GGA-PBEsol predicts that TiTaPdAl3 in Amm2 has a volume of 15.4 Å3/atom.

MACE-MPA-0 (machine-learned potential) gives Al2In2NAsSb2 in Fmm2 (remark: doubtful: it relaxed to a cell whose proportions differ from the given one's by over 8%) a volume of 24.6 Å3/atom.

PBEsol+U gives SrMg2Au in Cmcm a volume of 25.4 Å3/atom.

Experiment gives SrSe (Fm-3m) a volume of 30.23 Å³/atom (diffraction). PBEsol, at 300 K with vibrations, on the crystal relaxed again in that gives NaCl-type SrSe a volume of 30.2 Å3/atom.

r²SCAN+SOC predicts that In4Al2PSb5 in P3m1 (+3% (0001) biaxial strain) has a volume of 33.0 Å3/atom.

r²SCAN+rVV10 gives Cs2TeSe2 in Cmc2_1 a volume of 38.5 Å3/atom.

r²SCAN+rVV10 predicts that K3Tl2Br5 in C2/m has a volume of 35.6 Å3/atom.

r²SCAN predicts that Mn13Co2 in C2/m (pressurized to 5 GPa) (remark: doubtful) has a volume of 12.4 Å3/atom.

HSE06 gives AgAu2In in P4/mmm a volume of 18.6 Å3/atom.

r²SCAN predicts that Fe5Co2 in P-1 has a volume of 11.4 Å3/atom.

r²SCAN predicts that In2GaF5 in P4/mmm has a volume of 18.6 Å3/atom.

Experiment gives YVO4 (I41/amd) a volume of 13.28 Å³/atom (diffraction). r²SCAN gives scheelite-type YVO4 a volume of 11.8 Å3/atom.

r²SCAN+rVV10 gives SnBi2As3 in I4/mmm a volume of 25.6 Å3/atom.

PET-MAD-S 1.6 (machine-learned potential) gives Cs2Na2HgSb2 in R-3m a volume of 45.3 Å3/atom.

HSE06 predicts that SrRh2S6 in P-31m has a volume of 19.7 Å3/atom.

HSE12 predicts that AgPdZnSi2 in C2 has a volume of 16.9 Å3/atom.

r²SCAN+rVV10 gives Sn3Te2Se in Immm a volume of 30.1 Å3/atom.

Experiment gives Sc2PbS4 (Pnma) a volume of 21.40 Å³/atom (diffraction). LDA gives Sc2PbS4 in R-3m a volume of 23.6 Å3/atom.

PET-OMat-S (machine-learned potential) predicts that Ag7Co3 in C2/m has a volume of 15.8 Å3/atom.

When MgV2O4 (Fd-3m) at ambient pressure is measured, the volume is 10.66 Å³/atom (diffraction). N12 predicts that MgV2O4 in I41/amd (at 5 GPa) has a volume of 9.9 Å3/atom.

Experiment gives Dy2Zn17 (R-3m) a volume of 16.04 Å³/atom (diffraction). r²SCAN predicts that Dy2Zn17 in R-3m has a volume of 15.4 Å3/atom.

LDA predicts that MgAl2Se4 in I-42m (-1.5% biaxial strain in the (001) plane) has a volume of 23.7 Å3/atom.

r²SCAN+U predicts that CuMn7(PO4)12 in P1 has a volume of 11.4 Å3/atom.

When Pd (Fm-3m) is measured, the volume is 14.71 Å³/atom (diffraction). GFN1-xTB (tight binding) predicts that Pd in Fm-3m has a volume of 15.8 Å3/atom.

Measurements on unstrained SrO2 (I4/mmm) find a volume of 13.76 Å³/atom (diffraction). GGA-PBEsol gives SrO2 in Pnma (-1.6% (001) biaxial strain) a volume of 17.0 Å3/atom.

r²SCAN+rVV10 gives AgIn2SbTe2 in I-4m2 a volume of 33.9 Å3/atom.

r²SCAN gives MgSiAsP in I2_12_12_1 a volume of 22.1 Å3/atom.

GGA-PBEsol predicts that CaRuO4 in I4_1/amd (-1% (001) biaxial strain) has a volume of 14.4 Å3/atom.

HISS+SOC predicts that Sr2PtAl in R3m has a volume of 34.2 Å3/atom.

r²SCAN predicts that ordered Ta1.5Nb0.5Mn in P4/mmm has a volume of 15.5 Å3/atom.

r²SCAN+rVV10 predicts that Y3GeTe2 in C2/c has a volume of 27.8 Å3/atom.

MS-B86bl gives LiTiPtTl in F-43m a volume of 16.2 Å3/atom.